At5Cs2Li3 [C2/m] by GGA-PBEsol -> formation energy per atom -1.3 eV per atom
WNbAs2P2 [Cm] by GGA-PBEsol -> formation energy per atom -0.5 eV per atom
LaSr4Te5 [I4/mmm] by r2SCAN+rVV10 -> formation energy per atom -2.0 eV per atom
Cd3Li13 [Amm2] by r²SCAN -> formation energy per atom -0.1 eV per atom
AlCrGa2Se6 [C2/c] by r²SCAN -> formation energy per atom -0.7 eV per atom
Al2CuO4 [I41/amd] by r2SCAN+U -> formation energy per atom -2.6 eV per atom [measured: Al2CuO4 (Fd-3m): formation enthalpy = -1824 kJ/mol, or -2.701 eV/atom (powder, DSC of the reaction with CO)]
OsSe2 [Pa-3] by LAK -> formation energy per atom -0.2 eV per atom [measured: formation enthalpy = -28.7 kcal/mol (298 K)]
Ge3IrPt5 [Amm2] by r²SCAN -> formation energy per atom -0.3 eV per atom
Ti3VC2Sb2 [P3m1] by MS1 (remark: doubtful: it includes the strain energy of another functional's geometry) -> formation energy per atom -0.6 eV per atom
zinc-blende CuI by HSE06+D3 -> formation energy per atom -0.3 eV per atom [measured: formation enthalpy = -67.8 kJ/mol (298.15 K)]
Li3Nb6O11 [P-3m1] by r²SCAN -> formation energy per atom -2.5 eV per atom
Ba6In4Mg19 [F-43m] by BEEF-vdW -> formation energy per atom -0.2 eV per atom
C9H9N3O5 [P21] by r2SCAN+rVV10 -> formation energy per atom -0.2 eV per atom
Am2Ce3O10 [C2/m] by r²SCAN -> formation energy per atom -3.5 eV per atom
PtRhScSn [I-4m2] by PET-OMAD-S (machine-learned potential) -> formation energy per atom -0.9 eV per atom
Al3CoNi2Ru2 [R3m] by r2SCAN+rVV10 (remark: doubtful: it includes the strain energy of another functional's geometry) -> formation energy per atom -0.5 eV per atom
Mg2BiN [R-3m] by r²SCAN -> formation energy per atom -0.6 eV per atom
Ti3Nb3Al2C4 [P-3m1] by PET-MAD-S 1.6 (machine-learned potential) -> formation energy per atom -0.8 eV per atom
BeCdHgS3 [Imm2] by rSCAN (remark: doubtful: it includes the strain energy of another functional's geometry) -> formation energy per atom -0.7 eV per atom
SnZn7 [Fm-3m] by MACE-MPA-0 (machine-learned potential) -> formation energy per atom 0.1 eV per atom
Ni4Ta3 [I4/mmm] by r²SCAN -> formation energy per atom -0.3 eV per atom
In2SnTi5 [I4/mmm] by r²SCAN -> formation energy per atom -0.3 eV per atom
LiTe2Y [R-3m] by r²SCAN -> formation energy per atom -1.5 eV per atom
Al3CuPt2Y3 [P-62m] by r2SCAN+rVV10 -> formation energy per atom -1.0 eV per atom
Cr5W [Cmmm] by r2SCAN+rVV10 (remark: doubtful: it includes the strain energy of another functional's geometry) -> formation energy per atom 0.3 eV per atom
ClO4Y3 [Cmcm] by r²SCAN -> formation energy per atom -3.7 eV per atom
LiN4Zr3 [Pm-3m] by r²SCAN -> formation energy per atom -1.7 eV per atom
Pd4Pt7Sb [C2/m] by r²SCAN -> formation energy per atom -0.1 eV per atom
HgPb3Se6Sn2 [C2/m] by GGA-PBEsol -> formation energy per atom -0.4 eV per atom
Ba3Bi5O12 [Ia-3d] by r²SCAN -> formation energy per atom -1.7 eV per atom
NbV2Mn6 [Fmmm] by r²SCAN -> formation energy per atom -0.1 eV per atom
Ta3Nb4 [I4/mmm] by r²SCAN -> formation energy per atom 0.0 eV per atom